First-principles data

compound & space group & system & measured & method & V/N [Å³/atom] \\
\hline
V2FePd & P4/mmm & - & - & r2SCAN meta-GGA & 13 \\
YPt3O6 & Cmmm & - & - & r2SCAN meta-GGA & 12 \\
Sc4AsTeSeS & Imma & Imma order with 100% unlike pairs & - & BEEF-vdW & 21 \\
tetragonal Ga₃Zn₄NiCa₂ & No. 115 & - & - & r2SCAN meta-GGA & 18 \\
monoclinic AlSnGaNi₂ & No. 10 & 1/1 SL & - & PET-OMat-S (machine-learned potential) & 15 \\
monoclinic ZnAgPd₆ & No. 12 & - & - & r2SCAN meta-GGA & 15 \\
orthorhombic Ga₃Mn & No. 62 & - & - & r2SCAN meta-GGA & 16 \\
tetragonal Ag₄NaBr₅ & No. 139 & - & - & PET-OMat-S (machine-learned potential) & 25 \\
monoclinic La₆SbP₂Se₃ & No. 12 & - & - & r2SCAN+rVV10 & 29 \\
tetragonal In₂Se₂S & No. 109 & - & - & r2SCAN+rVV10 & 33 \\
orthorhombic PtRuIr₂Ca₄N₄ & No. 69 & - & - & DFT (PBEsol) & 16 \\
triclinic ordered Si₀.₅Ge₀.₅O₂ & No. 1 & -0.5% equibiaxial strain in (100) & - & MACE-MPA-0 (machine-learned potential) & 14 \\
rhombohedral In₄Ca₂SrO₉ & No. 155 & - & - & N12 & 14 \\
monoclinic ZnSb₂ & No. 14 & - & - & r2SCAN meta-GGA & 31 \\
scheelite-type calcium tungstate & - & - & volume 13.02 Å³/atom (298 K, diffraction) & r2SCAN meta-GGA & 13 \\
monoclinic HfSbPS₆ & No. 14 & - & - & r2SCAN+rVV10 & 25 \\
brookite TiO2 & Pbca & - & volume 10.72 Å³/atom (diffraction) & DFT (PBEsol) & 11 \\
Hf2TiMnAl3 & P6mm & -1% uniaxial strain along [11-20] & - & DFT (PBEsol) & 16 \\
triclinic Sn₂GaCeCl₈ & No. 2 & - & - & r2SCAN+U & 32 \\
Ni(IO3)2·4H2O & P21/c & - & volume 10.75 Å³/atom (diffraction) & r2SCAN+rVV10 & 10 \\
Ag3TeSe3Cl & R3m & - & - & r2SCAN+rVV10 & 27 \\
orthorhombic Bi₂I₄O₁₃ & No. 19 & - & volume 15.62 Å³/atom (163 K, diffraction) & optB88-vdW & 16 \\
trigonal InCuAu₄ & No. 156 & - & - & SevenNet-0 (machine-learned potential) & 18 \\
tetragonal AgIr₂ & No. 139 & - & - & DFT-LDA & 15 \\